DFT results

Task: estimate the DFT-HSE06 result for an yttrium-on-calcium substitution in rocksalt calcium selenide [Fm-3m].
Answer: (0/+) donor level above the valence band 2.92 eV and (0/+) donor level below the conduction band 0.05 eV

Task: estimate the DFT-HSE06 result for a hafnium-on-vanadium substitution (site 1 of 2) in SrNb2V2O11 [Cm] (1-in-4 replacement).
Answer: calculated widest band gap in the vicinity of the Fermi level 2.520 eV, calculated ε(lowest unoccupied) − ε(highest occupied) 2.520 eV and total magnetization of the cell 1 Bohr magnetons
In experiments on undoped SrNb2V2O11 (Cm), the band gap is 2.01 eV (powder, UV-vis diffuse reflectance).

Task: estimate the DFT-PBEsol result for Sc2ZrN3 [Immm] (remark: without LO-TO splitting).
Answer: highest phonon wavenumber at q = 0 (without LO–TO splitting) 555 cm^-1

Q: What does r²SCAN+rVV10 give for Sb-121 Mossbauer data on Ce3Au3Sb4 [I-43d]?
A: The Sb quadrupole interaction eQV_zz is 9.99 mm/s, the principal component of the electric field gradient at the antimony site is -22.8 ×10²¹ V/m² and the electric field gradient asymmetry η at the antimony nucleus is 0.01.

Task: estimate the BEEF-vdW result for bismuth phosphide [R3m] (under 0.5 GPa pressure).
Answer: mean atomic volume 26.8 Å³/atom

Task: estimate the r²SCAN+U result for ZnCr(BO3)2 [R-3].
Answer: B/G 2.28, longitudinal wave velocity 8.04 km s⁻¹, shear-wave speed c_s 4.23 km s⁻¹, average speed of sound 4.73 km s⁻¹, T_Debye 682 K and κ_min 2.2 W m-1 K-1

Q: What does MACE-MPA-0 (machine-learned potential) give for YTi2TaO8 [I-4m2]?
A: The polycrystalline shear modulus in the Voigt-Reuss-Hill approximation is 36.43 GPa, the E_Hill is 102.7 GPa, the second-order elastic constant C11 is 311.7 GPa, the second-order elastic constant C12 is 97.05 GPa, the second-order elastic constant C13 is 126.4 GPa and the second-order elastic constant C33 is 378.4 GPa.

Task: estimate the DFT-r2SCAN result for KPaUO6 [Imma].
Answer: energy above hull (E_hull) 99 meV per atom, atomisation energy per atom 6.58 eV atom⁻¹, crystallographic density D_x 5.60 g cm⁻³ and E_form (SOC) -3.319 eV atom⁻¹

Q: What does DFT-r2SCAN give for V2AlN [P63/mmc]?
A: The mean atomic volume is 11.7 Å³/atom.

Q: What does r²SCAN with HSE06 band edges give for PtSi/Si (110)?
A: The electron injection barrier is 0.709 eV and the hole injection barrier is 0.410 eV.
Measurements on PtSi on Si find a Schottky barrier for electrons of 0.87 eV (n-type, low doping) and a Schottky barrier for holes of 0.23 eV (p-type).

Q: What does DFT (LDA) give for Cd3SSe2 [P3m1]?
A: The mean atomic volume is 26.3 Å³/atom.

Task: estimate the r²SCAN+rVV10 with HSE06 band edges result for a tellurium-on-iodine substitution in rhombohedral antimony triiodide (host decomposition products as atomic reservoirs) (remark: further charges may be stable).
Answer: formation energy for E_F in the middle of the band gap 0.26 eV

Task: estimate the DFT-r2SCAN result for monoclinic Cu2SiS3 [Cc] (remark: signs depend on the cell's orientation).
Answer: electronic contribution to the Pockels coefficient r21 1.01 pm/V, electronic contribution to the Pockels coefficient r62 1.02 pm/V, electronic contribution to the Pockels coefficient r42 -1.12 pm/V, electronic contribution to the Pockels coefficient r11 -0.88 pm/V, electronic contribution to the Pockels coefficient r23 -1.16 pm/V and electronic contribution to the Pockels coefficient r31 0.53 pm/V

Q: What does DFT-r2SCAN give for the (331) surface of MnFeCo2 [Fm-3m]?
A: The electron work function is 4.32 eV.

Task: estimate the r²SCAN+rVV10 result for Bi2CdS4 [C2/m].
Answer: B/G 2.32, longitudinal wave velocity 3.20 km s⁻¹, shear-wave speed c_s 1.67 km s⁻¹, average speed of sound 1.87 km s⁻¹, T_Debye 192 K and κ_min 0.43 W m-1 K-1

Q: What does DFT-r2SCAN give for calcium oxide [P63/mmc]?
A: The effective mass of electrons in the (001) plane is 0.41 m_e and the electron effective mass along [001] is 0.59 m_e.
Measurements on CaO (phase not stated) find an electron mass of 0.68 m_e (700 to 800 K, polaron, Hall mobility).

Task: estimate the DFT-PBEsol result for Ti2WGe2Si4 [C222].
Answer: mean atomic volume 14.1 Å³/atom

Task: estimate the DFT-r2SCAN result for Be3N2 [Cmc21].
Answer: crystallographic density D_x 1.75 g cm⁻³, energy above the lowest-energy combination of other phases 219 meV per atom and atomisation energy per atom 5.19 eV atom⁻¹
Measurements on Be3N2 (α, Ia-3) find a density of 2.709 g/cm³ (pycnometric).

Task: estimate the DFT-r2SCAN result for Nb2PdPt [Cmmm].
Answer: average QTAIM charge of Nb 1.02 e, average QTAIM charge of Pd -0.82 e and average QTAIM charge of Pt -1.23 e

Task: estimate the GW (G₀W₀@r²SCAN) result for CuAlSnSe4 [I-4].
Answer: quasiparticle residue at the top of the valence band 0.71 and quasiparticle weight at the conduction band minimum 0.78

Q: What does r²SCAN+rVV10 with HSE06 band edges give for monoclinic YNbO4 (010) contacted by tetragonal TiGa3 (112) (remark: this method failed a lab check: a barrier's change between two metals on one substrate)?
A: The electron injection barrier is 0.46 eV and the hole injection barrier is 4.73 eV.

Q: What does r²SCAN with HSE06 band edges give for a gadolinium-on-zinc substitution in K3Zn2F7 [I4/mmm] (remark: further charges may be stable)?
A: The N_unpaired (excluding 4f, q = +1) is 0.00 and the N_unpaired (excluding 4f, q = 0) is 1.

Task: estimate the DFT-r2SCAN result for Y2NiCu3Ga4 [P-4m2].
Answer: worst-axis resistivity scaling figure of merit ρ_0 × λ 18.3 ×10⁻¹⁶ Ω m²

Task: estimate the r²SCAN+rVV10 result for NaRhCl4 [C2/c].
Answer: hole effective mass at 2° from the a axis 2.9 m_e, hole eff. mass (2° from ab-plane normal) 9.6 m_e and hole mass along the b-axis 14 m_e